Simulation summary

According to r2SCAN+U, the manganese oxide Mn2O3 in R-3, #148 has a largest atomic magnetic moment of 4.49 μB, a magnetization of 1.72 T and a ferromagnetic stabilization energy relative to the lowest competing magnetic order of -3 meV per magnetic atom. When Mn2O3 (Pbca) is measured, the ordered moment is 3.1 μB (for Mn, 2 K, neutron powder diffraction).